{"formula": "B₃InP₄", "sg": "I4̄2m", "xc": "GFN1-xTB (tight binding)", "elastic constant C44 [GPa]": 75.12, "Poisson's ratio (Hill average)": 0.278, "Vickers hardness (empirical estimate) [GPa]": 9.435, "longitudinal speed of sound in a polycrystal [km/s]": 7.408, "transverse speed of sound in a polycrystal [km/s]": 4.105, "elastic Debye temperature [K]": 549.9}
{"formula": "Ta3Al5", "sg": "P4/mmm", "xc": "PET-OMat-S (machine-learned potential)", "elastic constant C44 [GPa]": 85.18, "Poisson's ratio (Hill average)": 0.297}
{"formula": "Al₄AsP₃", "sg": "P4̄m2", "xc": "PET-MAD-S 1.6 (machine-learned potential)", "elastic constant C44 [GPa]": 59.90, "Poisson's ratio (Hill average)": 0.250, "Vickers hardness (empirical estimate) [GPa]": 6.915, "longitudinal speed of sound in a polycrystal [km/s]": 7.114, "transverse speed of sound in a polycrystal [km/s]": 4.109, "elastic Debye temperature [K]": 491.5}
{"formula": "B₂TaZr", "sg": "P4/mmm", "xc": "MACE-MPA-0 (machine-learned potential)", "elastic constant C44 [GPa]": 99.83, "Poisson's ratio (Hill average)": 0.254, "longitudinal speed of sound in a polycrystal [km/s]": 6.605, "transverse speed of sound in a polycrystal [km/s]": 3.791, "elastic Debye temperature [K]": 527.8}
{"formula": "C₂NTi₂V", "sg": "I4mm", "xc": "PET-OMat-S (machine-learned potential)", "elastic constant C44 [GPa]": 159.8, "Poisson's ratio (Hill average)": 0.227, "longitudinal speed of sound in a polycrystal [km/s]": 9.714, "transverse speed of sound in a polycrystal [km/s]": 5.775, "elastic Debye temperature [K]": 895.1}
{"formula": "CdHgMgS₃", "sg": "P3m1", "xc": "PET-OMAD-S (machine-learned potential)", "elastic constant C44 [GPa]": 13.71, "Poisson's ratio (Hill average)": 0.376, "longitudinal speed of sound in a polycrystal [km/s]": 3.976, "transverse speed of sound in a polycrystal [km/s]": 1.771, "elastic Debye temperature [K]": 205.8}
{"formula": "B2 rhodium aluminide", "sg": "Pm3̄m", "case": "at 6 GPa", "xc": "LDA", "elastic constant C44 [GPa]": 135.9, "Poisson's ratio (Hill average)": 0.305, "longitudinal speed of sound in a polycrystal [km/s]": 6.862, "transverse speed of sound in a polycrystal [km/s]": 3.638, "elastic Debye temperature [K]": 521.2}
{"formula": "YPS₄ (yttrium thiophosphate)", "sg": "I4̄", "case": "keeping the InPS₄ lattice", "xc": "PBEsol", "elastic constant C44 [GPa]": -1.87}
{"formula": "Zr3CN", "sg": "R3m", "xc": "PET-OMat-S (machine-learned potential)", "remark": "doubtful: the cell is unstable against strain in DFT", "elastic constant C44 [GPa]": 61.34, "Poisson's ratio (Hill average)": 0.270, "longitudinal speed of sound in a polycrystal [km/s]": 6.529, "transverse speed of sound in a polycrystal [km/s]": 3.667, "elastic Debye temperature [K]": 490.9}
{"formula": "RbN₃ (rubidium azide)", "sg": "P4/mmm", "xc": "LDA", "elastic constant C44 [GPa]": -3.06}
{"formula": "CuRu₃", "sg": "P6̄m2", "xc": "PET-OMAD-S (machine-learned potential)", "elastic constant C44 [GPa]": 103.2, "Poisson's ratio (Hill average)": 0.286, "longitudinal speed of sound in a polycrystal [km/s]": 6.053, "transverse speed of sound in a polycrystal [km/s]": 3.312, "elastic Debye temperature [K]": 467.1}
{"formula": "CuPt", "sg": "P6̄m2", "xc": "PET-OMAD-S (machine-learned potential)", "elastic constant C44 [GPa]": 44.64, "Poisson's ratio (Hill average)": 0.342, "longitudinal speed of sound in a polycrystal [km/s]": 4.316, "transverse speed of sound in a polycrystal [km/s]": 2.115, "elastic Debye temperature [K]": 297.8, "experiment": "CuPt (R-3m): Debye temperature 313.6 K (calorimetric, specific heat below 30 K)"}